DFT results

formula & space group & system & theory & remark & result & lab value \\
\hline
Bi$_{12}$SiO$_{20}$ (bismuth silicon oxide) & I23 & Sn$_{Bi}$, in the growth regime where the defect forms most readily & r2SCAN with HSE06 band edges & - & formation energy with Fermi level at valence band top (charge 0) 1.89 eV; formation energy with Fermi level at valence band top (charge -1) 3.61 eV & - \\
ScCoCuAl & F-43m & - & DFT-r2SCAN & - & largest spin moment within a sphere 1.56 μB & - \\
monoclinic ZrO2 & P21/c & Mg on Zr's site next to N on O's site & PBE0 & Mg_Zr–N_O(+5) has rearranged away from the named sites; Mg_Zr–N_O(+5) may not be converged & transition level above valence band (+5/+3) 1.48 eV & - \\
ordered Ba$_{0.5}$Ca$_{0.5}$Ag$_{2}$In & R$\bar{3}$m & - & DFT-r2SCAN & - & unscreened plasma energy of free electrons 4.93 eV; least unscreened plasma energy over polarisations 2.75 eV; lowest plasmon 8.22 eV; plasmonic quality −ε1/ε2 at 633 nm 1.2; sunlight absorbed by an opaque piece 33 %; daylight through a 10 nm film 49 % & - \\
YSc$_{2}$RhPd$_{2}$Sn$_{3}$ & Amm2 & - & DFT-r2SCAN & - & states at Fermi level with spin-orbit coupling 0.34 per eV per atom & - \\
LuPb & I4$_{1}$/amd & at the lattice parameters of UPb & LDA (VWN) & - & density of states within about 0.2 eV of the Fermi level 0.405 states/eV per atom; mean Fermi velocity 4.786 10⁵ m/s & - \\
Tl$_{2}$Al$_{2}$O(PO$_{4}$)$_{2}$ & P$\bar{1}$ & - & DFT-HSE06 & - & calculated least direct gap 5.38 eV; calculated band gap with spin-orbit coupling 4.86 eV; calculated least direct gap with spin-orbit coupling 5.18 eV & - \\
Ru$_{5}$Pt$_{4}$ & I4/mmm & - & DFT-r2SCAN & - & mean Bader basin volume (Ru) 13.1 Å³; mean Bader basin volume (Pt) 15.8 Å³ & - \\
delafossite silver indium oxide & - & In$_{Ag}$, chemical potential limit: equilibrium with host decomposition phases & r2SCAN with HSE06 band edges & further charges may be stable & formation energy with Fermi level at valence band top (charge +2) 1.15 eV; formation energy with Fermi level at valence band top (charge +1) 1.80 eV; formation energy with Fermi level at valence band top (charge 0) 2.99 eV & - \\
Mg$_{2}$Sn (magnesium stannide) & P$\bar{6}$2m & - & DFT-r2SCAN & - & tensile strain at the peak stress 40 %; ideal tensile strength along c 9.00 GPa & - \\
KSnAs & P6$_{3}$mc & - & GW (G0W0@r2SCAN) & - & calculated least direct gap 1.16 eV; quasiparticle weight at valence top 0.75; quasiparticle weight at conduction bottom 0.78; calculated band gap with spin-orbit coupling 1.09 eV; calculated least direct gap with spin-orbit coupling 1.13 eV & optical gap 0.65 eV (from a Tauc plot for an indirect gap, at an unstated temperature, by diffuse reflectance) \\
La$_{4}$RuSeS$_{2}$ & P2/m & - & r2SCAN+rVV10 & - & field gradient Vzz (Ru) 13.4 ×10²¹ V/m²; field gradient's asymmetry (Ru) 0.11; quadrupole coupling size (Ru) 149 MHz; highest NQR line (Ru) 44.5 MHz; field gradient Vzz (Se) -3.77 ×10²¹ V/m²; field gradient's asymmetry (Se) 0.67 & - \\